According to r2SCAN+rVV10, GeTeSe [Pmm2, No. 25] has a theoretical bandgap of 0.00 eV.
At the MACE-MPA-0 (machine-learned potential) level, rock-salt BaTe [Fm3̄m, No. 225] (-1.5% strain applied along the [110] axis) shows a volume of 44.1 A^3/atom. When unstrained BaTe (Fm-3m) is measured, the volume is 42.62 Å³/atom (diffraction).
At the r²SCAN level, Co₂NiBe₅ [P4/mmm, No. 123] shows an incompressibility of 183 GPa.
According to r2SCAN+rVV10, HfSn₂S₆(0001) [P3̄m1, No. 164] has a surface ionization potential of 6.81 eV.
According to GGA-PBE, RbLiCrO4 [P63] has a formation energy of -2.07 eV atom⁻¹.
According to r2SCAN+U, CaPtO3 [R-3] has a mass per unit volume of 7.38 g/cc and an E_compound − E_competing phases of 76 meV per atom.
At the GGA-PBEsol level, ThMg₃C [Cmcm, No. 63] shows a magnetic moment of 0.00 μB per atom.
According to SevenNet-l3i5 (machine-learned potential), TaNb₂Co₃Ge₂Si [Amm2, No. 38] has a formation energy of -0.50 eV atom⁻¹.
According to GGA-PBE, MgTiBeB6 [P6mm] has a mass per unit volume of 3.18 g/cc, an E_compound − E_competing phases of 116 meV per atom, a cohesive energy of 5.65 eV atom⁻¹ and a total density of states (TDOS) at E_F of 0.29 per eV per atom.
According to GGA-PBE, ordered Cs₀.₅Rb₀.₅I [R3̄m, No. 166] has a lattice parameter a of 5.417 Å, a c of 26.61 Å, a mass per unit volume of 3.479 g/cc, a mean distance to the closest neighbouring atom of 3.802 Å and a shortest interatomic contact of 3.769 Å.
At the RPBE level, GaBPSb [P3m1, No. 156] shows a direction-averaged hole mass m_h (harmonic mean) of 0.212 m_0.
According to DFT-LDA, CaCuSb [P6₃/mmc, No. 194] (remark: doubtful) has an electronic DOS in a window of about ±0.2 eV centered on the Fermi energy of 0.060 states/eV per atom.
According to GGA-PBE, Sc₃TiAs₂ [P4/mmm, No. 123] has a magnetic moment of 0.00 μB per atom.
According to r²SCAN, face-centered cubic Al (external pressure of 6 GPa) has a bulk resistivity at room temperature of 1.7 μΩ-cm. When Al (Fm-3m) at ambient pressure is measured, the resistivity is 2.7 μΩ cm.
At the r²SCAN level, cubic perovskite RbHgF3 [Pm-3m] shows a mass per unit volume of 6.09 g/cc and a cohesive energy of 2.93 eV atom⁻¹.
At the r²SCAN level, LiNiCrF₆ [P4₂nm, No. 102] shows a maximum atomic magnetic moment μ_max of 2.39 μB, a volume magnetization μ_0M of 0.12 T and an energy gain of the FM state over the most stable alternative spin configuration of -11 meV per magnetic atom.
At the r2SCAN+rVV10 level, MoTe [P6₃/m, No. 176] shows a volume of 27.2 A^3/atom.
At the HSE level, CsScPb [P4/nmm] shows a theoretical minimum direct energy gap of 1.23 eV.
According to r²SCAN, CuGaSi₂P₄ [I4̄2m, No. 121] has a mass per unit volume of 3.54 g/cc and a cohesive energy of 4.03 eV atom⁻¹.
At the GGA-PBE level, WRe₂B [Cmcm, No. 63] shows a magnetic moment of 0.00 μB per atom.
According to G0W0 with spin-orbit coupling, CaBrCl [Pca2₁, No. 29] has a theoretical bandgap of 7.64 eV.
According to r²SCAN, HfVN₂ [R3m, No. 160] has a magnetic moment of 0.37 μB per atom.
According to HSE, CdGeO₃ ilmenite [R3̄, No. 148] has a formation energy of -1.48 eV atom⁻¹.
At the r²SCAN level, CuFe₂O₄ [Cm, No. 8] shows a volume magnetization μ_0M of 0.80 T, a spin polarization ratio at the Fermi energy (absolute value) of 95 % and an energy gain of the FM state over the most stable alternative spin configuration of -168 meV per magnetic atom. In experiments on CuFe2O4 (phase not stated), the saturation magnetisation is 0.17 T (298 K).
At the r2SCAN+U level, Mg₃MnO₄ [I4/mmm, No. 139] shows a magnetic moment of 0.00 μB per atom.
According to r2SCAN+U, MnFeF6 [C2/c] has a mass per unit volume of 2.69 g/cc and an E_compound − E_competing phases of 43 meV per atom.
According to perturbation theory for the dielectric response (r2SCAN), GaTeCl [Pnnm, No. 58] has an optical dielectric constant entering the Fröhlich polaron model of 5.59.
At the GGA-PBEsol level, TiPd₃ [I4/mmm, No. 139] shows a formation energy of -0.67 eV atom⁻¹. As measured, TiPd3 (P63/mmc) has a formation enthalpy of -260 kJ/mol (powder, direct synthesis calorimetry).
At the r2SCAN+rVV10 level, EuCuSb [P6₃/mmc, No. 194] shows a volume of 24.1 A^3/atom.
At the r²SCAN level, NaPt₂H₆ [P4/mmm, No. 123] shows a clean-limit coherence length (r2SCAN) of 7136 nm, an intrinsic London penetration depth calculated with r²SCAN of 28 nm, a r2SCAN product λ⟨ω²⟩ of EPC constant and mean square phonon frequency of 6141 meV² and an Allen-Dynes logarithmic average frequency ω_ln calculated with the r2SCAN functional of 97.0 meV.
At the GGA-PBEsol level, rock-salt NbC [Fm3̄m, No. 225] shows a volume of 11.0 A^3/atom. Measurements on NbC (Fm-3m) find a volume of 11.16 Å³/atom (diffraction).
At the PBEsol+DMFT at 600 K level, MnB₂O₄ [I4̄, No. 82] (double counting: following, kelvin: 600) shows a magnetic-ion share of the DMFT DOS at the gap edge where that share is smaller (0 if gapless or if a wide band sets the gap) of 55 % and a mean persistent Mn moment (DMFT) of 4.9 μB.